Computed values

Q: What does GGA-PBE give for LuOs₂ in Fd3̄m?
A: The energy of formation is -0.3 eV per atom.

Q: What does GGA-PBE give for wurtzite ZnTe in P6₃mc?
A: The density is 5.43 g/cm³, the energy above competing phases is 6 meV/atom and the cohesive energy is 2.22 eV/atom.
When ZnTe (F-43m) is measured, the density is 5.51 g/cm³ (300 K) and the cohesive energy is 2.4 eV per atom.

Task: estimate the r²SCAN result for Cd₂AuGaO₄ in P3̄m1.
Answer: net moment 0.0 μB per atom

Task: estimate the r²SCAN result for Cu₂Cd₃P₁₀ in R3m.
Answer: net moment 0.0 μB per atom

Q: What does GGA-PBEsol give for GaIn₂ in Fm3̄m (on the lattice of PtIn2)?
A: The mean distance to the nearest neighbour is 2.760 Å and the mean distance from the Ga site to its 8 nearest neighbours is 2.760 Å.

Task: estimate the r²SCAN result for RbFeF₃ in C2/m.
Answer: net moment 0.4 μB per atom
In the lab, RbFeF3 (phase not stated) shows a saturation moment per atom of 0.103 μB (1.46 K, weak spontaneous moment).

Task: estimate the r²SCAN result for beta-B₂O₃.
Answer: density 3.10 g/cm³, energy above competing phases 11 meV/atom and cohesive energy 6.71 eV/atom
Experiment gives B2O3 (Cmc21) a density of 3.11 g/cm³ (B2O3-II). Experiment gives B2O3 (hexagonal, P3121) a cohesive energy of 6.4718 eV per atom (0 K).

Q: What does GFN1-xTB (tight binding) give for zinc-blende SiGe in F-43m (-0.8% biaxial strain in the (001) plane)?
A: The lowest optical phonon at the zone centre (negative if imaginary) is 337.1 cm⁻¹.

Q: What does PySCF (B3LYP, small basis) give for N-(trimethylgermyl)dimethylamine at a process temperature of 100 °C?
A: The saddle energy on oxide is 0.31 eV, the reaction energy on oxide is -0.62 eV and the log10 of the selectivity for oxide is 12.8.

Q: What does PET-MAD-S 1.6 (machine-learned potential) give for ZnO (-0.5% biaxial strain in the (0001) plane)?
A: The volume is 12 Å³ per atom.
Experimentally, unstrained ZnO (P63mc) has a volume of 11.90 Å³/atom (298 K, diffraction).

Task: estimate the r2SCAN+rVV10 result for Ho₂SeS₂ in C2.
Answer: energy of formation -2.3 eV per atom

Task: estimate the r²SCAN result for LiTa₃Au₂H₄ in P4/mmm.
Answer: density 14.35 g/cm³, energy above competing phases 120 meV/atom, cohesive energy 4.28 eV/atom and states at Fermi level 0.47 per eV per atom

Q: What does SevenNet-0 (machine-learned potential) give for InBaH₃ in Pm3̄m?
A: The lowest optical phonon at the zone centre (negative if imaginary) is -350.0 cm⁻¹.

Task: estimate the r²SCAN result for Zr₆RePb₂ in P6̄2m.
Answer: net moment 0.0 μB per atom

Task: estimate the a learned potential, quasi-harmonic to first order, on a structure that the potential relaxed and DFT didn't result for Ba₅Pd₆Ge₆ in Im3̄m.
Answer: mean linear thermal expansion at 300 K by a learned potential 13.7 10⁻⁶/K, mean linear thermal expansion from 300 to 1000 K by a learned potential 13.9 10⁻⁶/K, mean Grüneisen parameter at 300 K by a learned potential 1.63, thermal pressure coefficient at 300 K by a learned potential 2.79 MPa/K, thermal expansion along a at 300 K by a learned potential 13.7 10⁻⁶/K and thermal expansion along b at 300 K by a learned potential 13.7 10⁻⁶/K

Q: What does r2SCAN+rVV10+SOC give for SrNbSbS₆ in P312 (+3% uniaxial strain along [0001])?
A: The calculated band gap is 0.2 eV.

Task: estimate the r2SCAN+D4 result for H₃SI in R3m.
Answer: density 3.01 g/cm³

Q: What does GGA-PBEsol give for hexagonal WC in P6̄m2 (remark: without LO-TO splitting)?
A: The top optical phonon is 622 cm⁻¹.

Task: estimate the r²SCAN result for Bi₂MoO₆ in Aea2.
Answer: energy of formation -1.7 eV per atom

Task: estimate the r2SCAN+D3(BJ) result for a nanosheet of monoclinic InSe (3 layers).
Answer: cleavage energy 0.4 J/m²

Q: What does HSE give for CrO(OH) in Pmn21?
A: The energy of formation is -1.9 eV per atom.
Measurements on Cr2O3(H2O) (phase not stated) find a formation enthalpy of -358 kcal/mol, or -1.94 eV/atom (298 K).

Q: What does HSE give for Li₂SiH₆ in P3̄1m?
A: The calculated least direct gap is 4.29 eV and the density is 1.15 g/cm³.

Q: What does r²SCAN give for Ba₅IrGeBi in Fmmm?
A: The energy of formation is -0.7 eV per atom.

Task: estimate the r²SCAN result for MgPb₃S₄ in Pm3̄m.
Answer: energy of formation -0.8 eV per atom